Calculated properties

YPd3Ga4 [P4/mmm] by DFT-r2SCAN => average volume per atom 18.1 Å³/atom
Pb2MnO4 [P-421c] by B3LYP => theoretical smallest direct band-gap energy Eg,dir 3.08 eV
BaMgPd2Zn2 [P-3m1] by DFT-r2SCAN => imaginary part of the interband dielectric function at 0.5 eV 50, imaginary part of the interband dielectric function at 0.75 eV 37, imaginary part of the interband dielectric function at 1 eV 29, imaginary part of the interband dielectric function at 1.25 eV 21, imaginary part of the interband dielectric function at 1.5 eV 18, imaginary part of the interband dielectric function at 2 eV 10
Cr2S2IBr [Pmm2] by r²SCAN+rVV10 => electron effective mass 0.72 m0
film of Ta3Y on Al2O3 by r²SCAN with HSE06 band edges (remark: a learned potential made the glass; doubtful) => p-type Schottky barrier 4.94 eV
Mo3S3Br [R-3], (10-11) surface by DFT-r2SCAN => H2O adsorption energy ΔE_ads in the molecular state from r2SCAN -0.90 eV
RbNaCeBr6 [P-31c] by r²SCAN+rVV10 => density of states effective mass for electrons 36 m0, CB effective density of states at room temperature 5.5e+21 cm⁻³, energy separation between the two lowest conduction bands 0.00 eV, hole mass 13 m0, hole DOS mass mdh 21 m0, effective density of states in the valence band at room temperature 2.4e+21 cm⁻³
ScSi [Pnma], (0 1 0) surface plane by DFT-r2SCAN => E_vac − EF 3.83 eV
Hg2CdTe3 [P-3m1] by HISS => lowest optical-branch frequency at the BZ center (negative for an imaginary mode) -79.92 cm⁻¹
KNd(SO4)2 [P-1] by DFT-r2SCAN => phonon free energy at 50 K 88 meV atom⁻¹, phonon free energy at 100 K 86 meV atom⁻¹, phonon free energy at 200 K 76 meV atom⁻¹, phonon free energy at 298 K 59 meV atom⁻¹, phonon free energy at 600 K -24 meV atom⁻¹, phonon free energy at 1000 K -186 meV atom⁻¹
CaZnOS [P63mc], Zn vacancy (V_Zn) by r²SCAN with HSE06 band edges => spectral width of the emission at room temperature (e⁻ capture, initial q = -1) 0.47 eV
NbIrGa5 [P4/mmm], pressure: 5 GPa by DFT-r2SCAN => average volume per atom 15.8 Å³/atom
Cu2SiSe2S [Cmc21] by DFT-r2SCAN => zz component of the Se electric-field-gradient tensor in its principal axis system 25.5 ×10²¹ V/m², ηQ(Se) 0.06, zz component of the S electric-field-gradient tensor in its principal axis system -11.2 ×10²¹ V/m², ηQ(S) 0.80, S quadrupolar coupling constant CQ (absolute value) 18.8 MHz, maximum sulfur nuclear quadrupole resonance (NQR) frequency 10.4 MHz
BaBiSe2F [P4/nmm], uniaxial [110] strain of +0.5% by GW (G0W0@r²SCAN) => theoretical VBM–CBM gap 1.13 eV
4Ha-TaSe2 by HSE06+D3(BJ) => average volume per atom 20.4 Å³/atom; vs expt.: TaSe2 (P63/mmc): volume = 21.67 Å³/atom (diffraction)
Hg2Zn3Se4Te [R3m], pressure: 4 GPa by r²SCANh => theoretical Eg^dir 0.774 eV
Y6GeSe2S3 [C2/m] by DFT-r2SCAN => modulus of rigidity 53.1 GPa, E-modulus 132 GPa, Poisson's ratio σ 0.24, density ρ 5.22 g/cc, inverse volume compressibility 86.1 GPa, elastic anisotropy (universal index) 0.99
Rb4PbO4 [P-1], 300 K by DFT-r2SCAN => phonon thermal conductivity in the a direction inside one 100 nm grain 0.81 W/m·K, κL along b in a single 100 nm grain 0.66 W/m·K, intragrain lattice thermal conductivity along c for a grain size of 100 nm 0.70 W/m·K
Zr3Cr2Ga6 [Pmmn], (0 0 1) surface plane, terminated by 2 Ga over 2 Zr, 2 Ga and Zr by DFT-r2SCAN => outward relaxation of surface Ga atoms relative to the slab center -0.18 Å
GaAl2(PO4)3 [C2] by DFT-r2SCAN => first-neighbor distance r(P–O) 1.53 Å, first-neighbor distance r(Al–O) 1.74 Å, first-neighbor distance r(Ga–O) 1.82 Å
rucklidgeite (PbBi2Te4) by GFN1-xTB (tight binding) => lowest optical-branch frequency at the BZ center (negative for an imaginary mode) 29.31 cm⁻¹
SrMg2N2 [P-3m1], (0001) surface plane, terminated by Mg over N by DFT-r2SCAN => outward relaxation of surface Mg atoms relative to the slab center 0.00 Å
HfCo6Zn5 [Cmmm], (0 1 0) surface plane, 6.1 Å slab by PBEsol+SOC => electronic DOS in a window of about ±0.2 eV centered on the Fermi energy 1.262 states/eV per atom, largest on-site spin moment 0.720 Bohr magnetons, maximum absolute m_orb over all atomic sites 0.077 Bohr magnetons
RhIrS3 [Pca21], (0 1 0) surface plane by r²SCAN+rVV10 => surface ionization potential 5.31 eV